[PBEsol+D3] rock salt CaS in Fm-3m, #225, under 2 GPa: volume = 21 Å³ per atom [expt.: CaS (Fm-3m) at ambient pressure: volume 23.03 Å³/atom (diffraction)]
[DFT-r2SCAN] zinc-blende InP in F-43m: hole mass (harmonic mean over directions) = 0.164 m_e [expt.: hole mass 0.64 m_e]
[DFT-r2SCAN] hessite (Ag2Te): formation energy = -0.1 eV per atom [expt.: formation enthalpy -37.22 kJ/mol (tabulated standard enthalpy of formation)]
[DFT-HSE06] ScGa2AlN4 in P3m1, #156, +3.6% (0001) biaxial strain: calculated smallest direct gap = 3.115 eV
[r2SCAN+rVV10] Ca2PBr in R-3m, #166: density = 2.97 g/cm³, energy above competing phases = -39 meV/atom, cohesive energy = 4.17 eV/atom
[DFT-r2SCAN] Zr3C2 in Fddd, #70: density = 6.28 g/cm³, energy above competing phases = -15 meV/atom, cohesive energy = 7.35 eV/atom, states at Fermi level = 0.29 per eV per atom
[HSE06+D3] TiSCl in Pmmn: formation energy = -1.7 eV per atom
[DFT-HSE06] AgHgTeCl in P4/nmm, #129: calculated least direct gap = 0.66 eV
[DFT-PBEsol] TiAgAl2 in P-6m2, #187: bulk modulus = 115 GPa
[DFT (LDA)] MgSb2 in I4/mcm, #140 (remark: without LO-TO splitting): highest zone-center phonon frequency = 270 cm⁻¹
[r2SCAN+U+rVV10] alpha-CrF4: formation energy = -2.6 eV per atom [expt.: formation enthalpy -1203 kJ/mol (at 298 K, from gas-phase and heterogeneous equilibria)]
[DFT-PBE] ZrNBr, sheet: electron affinity = 4.5 eV
[DFT-r2SCAN] Ba3TlN in Pnma, #62: net magnetic moment = 0.0 μB per atom
[PET-OMat-S (machine-learned potential)] TiAl in P-3m1, #164, periodic 2/2 multilayer: volume = 17 Å³ per atom
[r2SCAN+rVV10] FeTiS2I2 in Imm2, #44: density = 4.58 g/cm³, cohesive energy = 4.02 eV/atom
[DFT-r2SCAN] NaMgRhH6 in F-43m, #216: formation energy = -0.4 eV per atom
[PET-OMAD-S (machine-learned potential)] AgMo in P4/nmm, #129: formation energy = 0.4 eV per atom
[DFT-PBE] Co2FeGa in Pm-3m: largest atomic moment = 2.82 μB, magnetisation = 1.24 T, size of the spin polarisation at Fermi level = 81 %, lead of parallel spins over the best other order = 101 meV per magnetic atom [expt.: Co2FeGa (Fm-3m): saturation moment per atom 1.26 μB]
[PBEsol+DMFT at 600 K with J = 0.44 eV and a fixed double counting] K2CoP2 in Cmcm, #63, j: 0.44, double counting: fixed, kelvin: 600: magnetic ions' share of the states at the poorer edge of the gap by DMFT, taken as 0 if there is no gap or a wide band sets it = 0.0 %
[DFT-HSE06] HgZn3Se4 in P-43m: calculated least direct gap = 1.61 eV
[r2SCANh] SrTi(BO3)2 in R-3, #148: net magnetic moment = 0.0 μB per atom
[DFT-r2SCAN] MnFe2Co3 in Cmmm: largest atomic moment = 3.27 μB, magnetisation = 2.36 T, size of the spin polarisation at Fermi level = 81 %, lead of parallel spins over the best other order = 180 meV per magnetic atom
[DFT-r2SCAN] CsAsF4 in P2_1, #4: density = 3.76 g/cm³, energy above competing phases = -17 meV/atom, cohesive energy = 3.76 eV/atom
[DFT-PBEsol] wurtzite GaN in P6_3mc, #186, -2.25% (0001) biaxial strain: calculated band gap = 2.0 eV [expt.: unstrained GaN (wurtzite, P63mc): band gap 3.39 eV (298 K)]